First-principles data

[PBEsol] Na2Be(CN2)2 [Pn-3m]: optical permittivity ε_opt = 2.70, lowest optical phonon frequency at Γ = -186 cm⁻¹, highest phonon frequency at Γ with the non-analytical term correction = 2267 cm⁻¹
[r2SCAN] CuMn2InTe4 [I-42m]: max. AM spin splitting = 0.20 eV, altermagnetic (AM) stabilisation energy ΔE = min(E_non-AM) − min(EAM) = 5.0 meV per magnetic atom
[r2SCAN] monoclinic TiW3P4 [Pm, No. 6]: average volume per atom = 14.8 Å³/atom
[r2SCAN+rVV10] rhombohedral NaLaS2 [R-3m, No. 166]: density ρ = 3.74 g/cc, energy relative to competing phases = -43 meV atom⁻¹, E_coh = 5.01 eV per atom
[r2SCAN] CsRbSr2Br6 [R32]: magnetization M = 0.00 μ_B/atom
[HSE06] cubic Y3Cu3Sb4 [I-43d, No. 220]: calculated direct band gap = 0.69 eV
[r2SCAN+U] trigonal Rb2WF6 [P-3m1, No. 164] (remark: the magnetic order is undecided): largest local moment = 0.95 Bohr magnetons, volume magnetization μ0M = 0.15 T, lowest energy among non-FM spin configurations, referenced to FM = 0.0 meV per magnetic atom
[a calculation of effective masses (r2SCAN on HSE06's structure, without spin-orbit coupling)] kyawthuite (BiSbO4) [C2/c, No. 15]: ⟨mh*⟩ = 2.17 m_0, electron effective mass for density of states calculations = 1.46 m_0, smallest principal value of the conduction-band effective mass tensor = 0.45 m_0, m*e along the heaviest axis = 3.40 m_0, energy separation to the next conduction band at the CBM = 0.74 eV, density of states effective mass of holes mdh = 3.87 m_0
[r2SCAN] monoclinic MgP4 [P2_1/c, No. 14]: density ρ = 2.49 g/cc, energy relative to competing phases = -111 meV atom⁻¹, E_coh = 3.45 eV per atom [experiment: density = 2.56 g/cm³ (CdP4 type, powder, directly measured density)]
[r2SCAN with independent particles and r2SCAN's gap] orthorhombic Na5As2H [Cmc2_1, No. 36]: ion-clamped dielectric constant within the independent-particle approximation (IPA) = 6.08, polarization anisotropy of the absorption onset = 0.30 eV
[GW (G0W0 from PBE)] hexagonal BN [P-6m2, No. 187], (0001) in-plane biaxial strain of -1%: calculated direct gap Eg,dir = 6.235 eV [experiment: BN (hexagonal (layered), P63/mmc): smallest direct gap = 6.42 eV (film, 300 K, photocurrent excitation spectroscopy)]
[r2SCAN] triclinic Hg2ReO4(OH) [P-1, No. 2]: calculated bandgap = 2.87 eV